Simulation summary

r2SCAN+rVV10 predicts that AgMnIn2Te4 in Fmm2 (remark: metallic, and in good metals electrons carry most of the heat) has a ratio of bulk to shear moduli (K/G) of 3.39, a P-wave velocity VP of 2.89 km s⁻¹, a transverse wave speed cT of 1.33 km s⁻¹, an average speed of sound of 1.50 km s⁻¹, a θ_Debye of 138 K and a minimum lattice contribution to the thermal conductivity of 0.30 W/mK.
r2SCAN gives BaRh3B2 in P6/mmm a number of electrons in occupied 5p states per Ba atom of 5.9, an occupied Ba 5p band center relative to the Fermi level of -13.38 eV, a number of electrons in occupied 4d states per Rh atom of 8.3, an occupied Rh 4d band center relative to the Fermi level of -3.11 eV, a number of electrons in occupied 2p states per B atom of 2.4 and an occupied B 2p band center relative to the Fermi level of -4.21 eV.
r2SCAN predicts that BaAu3Ga in I4mm has a heat of formation of -0.62 eV per atom.
r2SCAN gives AgPtF5 in C2/c an effective hole mass along a direction tilted 19° from the c axis of 2.9 m_e, a hole effective mass along b of 6.6 m_e and a hole mass 19° off the bc-plane normal of 14 m_e.
When Ba2ZrS4 (I4/mmm) is measured, a = 4.854, c = 15.911 Å (single crystal, 100 K, single-crystal X-ray diffraction). revPBE+D3 predicts that K2NiF4-type Ba2ZrS4 has a cell parameter a of 4.933 angstrom and a c lattice constant of 15.660 angstrom.
LDA predicts that Al3P2As in P3m1 (at 4 GPa) has a calculated minimum direct band gap of 2.353 eV.
r2SCAN+SOC predicts that holes in Cs2S3 in Cmc21 (remark: The undoped crystal's own electrons and holes change the coefficient by 10 μV/K or more up to 10¹⁸ per cm³ at 900 K, and the second set's often at heavier doping and lower temperature too. Those values hang on the gap, and on giving electrons and holes the same relaxation time. r2SCAN usually makes a gap too narrow. HSE06 gives these bands a gap of 2.41 eV; The holes are so heavy that they may hop rather than move in bands, which the calculation assumes) has a maximum power factor per unit relaxation time (PF/τ) at 300 K of 5.8 ×10¹⁰ W/(m K² s), a maximum power factor per unit relaxation time (PF/τ) at 600 K of 5.4 ×10¹⁰ W/(m K² s) and a maximum power factor per unit relaxation time (PF/τ) at 900 K of 4.3 ×10¹⁰ W/(m K² s).
BEEF-vdW gives hcp Pb in P63/mmc (started as hcp) (remark: doubtful) a ΔE vs. FCC of 12.30 meV/atom.
r2SCAN predicts that SrCa4Mg in Pmma has a Mg magnetic moment of -0.10 μ_B.
r2SCAN with HSE06's shift predicts that Te-Si glass (40 at.% Si, balance Te) (remark: a learned potential made the glass) has a n at 1550 nm of 3.039.
r2SCAN gives Mg3Rh2Si in Fd-3m a shear modulus of 58.2 GPa, a Young's modulus E of 149 GPa, a transverse contraction ratio of 0.28, a ρ_calc of 5.28 g/cm^3, a bulk modulus B of 113 GPa and a universal anisotropy of 0.00.
r2SCAN+rVV10 and r2SCAN gives Cs3Mg2Cl7 in I4/mmm a frequency of the strongest IR mode of 249 cm-1, an integrated intensity of the strongest infrared absorption band of 741 km/mol, an infrared intensity sum of 2235 km/mol and a maximum polar LO phonon wavenumber of 312 cm-1.
r2SCAN+U predicts that Ti2OF5 in P3221 has an average volume per atom of 14.1 A^3/atom.
r2SCAN+U gives CrTaNbO6 in P42nm an electric field gradient (EFG) Vzz at chromium nuclei of -3.47 ×10²¹ V/m², an asymmetry parameter of the electric field gradient at Cr of 0.13, a magnitude of e²qQ/h at the Cr site of 12.6 MHz, a highest Cr NQR frequency of 6.32 MHz, an electric field gradient (EFG) Vzz at tantalum nuclei of 8.37 ×10²¹ V/m² and an asymmetry parameter of the electric field gradient at Ta of 0.02.
r2SCAN+rVV10 with HSE06 band edges predicts that ilmenite-type CaSnO3(0001) on top of SnS2(0001) has a valence band offset Ev(film) − Ev(substrate) of 0.931 eV and a conduction band offset Ec(film) − Ec(substrate) of 3.45 eV.
r2SCAN+rVV10 predicts that SO2 in Aea2 has an electric field gradient (EFG) Vzz at sulfur nuclei of -16.7 ×10²¹ V/m², an asymmetry parameter of the electric field gradient at S of 0.67, a magnitude of e²qQ/h at the S site of 28.0 MHz, a highest S NQR frequency of 15.0 MHz, an electric field gradient (EFG) Vzz at oxygen nuclei of -11.0 ×10²¹ V/m² and an asymmetry parameter of the electric field gradient at O of 0.10.